Calculated properties

crystal; symmetry; case; measured; theory; remark; result
CCuMo2; P63/mmc; -; -; SevenNet-l3i5 (machine-learned potential); without LO-TO splitting; highest zone-center phonon frequency 635 cm-1
Pb4S4SeSn; R-3m; +2% biaxial strain in the (0001) plane, other dimensions held; -; PBEsol; -; lowest optical phonon at the zone centre (negative if imaginary) -38.39 cm⁻¹
ZrMnGe; P-62m; spins 120° order; -; PBEsol; -; net magnetic moment 0.00 μB/atom
O7P2PbZn; P21/c; -; -; r²SCAN; -; "hole mass (along b) 1.5 m_e; hole mass (at 25° from a) 11 m_e; hole mass (at 25° from [101]) 16 m_e"
C2GeSbV4; P-6m2; -; -; r²SCAN; -; "interband ε2 (3 eV) 13; interband ε2 (5 eV) 16"
Al3Mo2; I4/mmm; +1.2% biaxial strain in the (001) plane; -; OFR2; -; "density of states within about 0.2 eV of the Fermi level 0.497 states/eV per atom; energy relative to the unstrained cell 2.865 meV/atom; mean in-plane stress, positive in tension 2.605 GPa"
MgRuGa5; P4/mmm; -; -; r²SCAN; -; resistivity times mean free path along worst axis 16.9 ×10⁻¹⁶ Ω m²
C2HgN2O2; Cmce; at 1.5 GPa; C2HgN2O2 (Cmce) at ambient pressure: optical gap = 4.4 eV (optical measurement); CAM-B3LYP; -; calculated smallest direct gap 7.999 eV
Hf4BSe5; C2/m; -; -; r²SCAN; -; "field gradient Vzz (B) -0.30 ×10²¹ V/m²; field gradient's asymmetry (B) 0.24; quadrupole coupling size (B) 0.290 MHz; highest NQR line (B) 0.146 MHz"
Au2SnGe; R-3m; -; -; r²SCAN; -; resistivity times mean free path along worst axis 7.10 ×10⁻¹⁶ Ω m²
Ba4O8RhSb; Cmmm; -; -; r2SCAN + spin-orbit coupling; The undoped crystal's own electrons and holes change the coefficient by 10 μV/K or more up to 10¹⁹ per cm³ at 600 K and up to 10²⁰ at 900 K, and the second set's often at heavier doping and lower temperature too. Those values, of which some even have their sign reversed, hang on the gap, and on giving electrons and holes the same relaxation time. r2SCAN usually makes a gap too narrow. HSE06 gives these bands a gap of 1.84 eV; "undoped Seebeck coefficient (300 K) -563 μV/K; undoped Seebeck coefficient (600 K) -372 μV/K; undoped Seebeck coefficient (900 K) -295 μV/K"
PbSnV2O8; C2/m; -; -; r²SCAN; -; "mean Bader basin volume (Pb) 22.2 Å³; mean Bader basin volume (Sn) 9.8 Å³; mean Bader basin volume (V) 7.7 Å³; mean Bader basin volume (O) 16.5 Å³"
AuCSc2; P63/mmc; -; -; r²SCAN; -; "interband ε2 (3 eV) 12; interband ε2 (5 eV) 4.8"
BaLaPd2Sn4; Amm2; -; -; r²SCAN; -; states at Fermi level with spin-orbit coupling 0.40 per eV per atom
stannite Cu2CdGeSe4; I-42m; -; -; r²SCAN; -; "nearest neighbours (Cu–Se) 2.41 Å; nearest neighbours (Ge–Se) 2.41 Å; nearest neighbours (Cd–Se) 2.66 Å"
Eu2H5Ir; I4mm; -; -; r2SCAN shifted to the HSE06 gap; -; "refractive index at 589 nm (across c) 2.49; refractive index at 589 nm (along c) 2.68"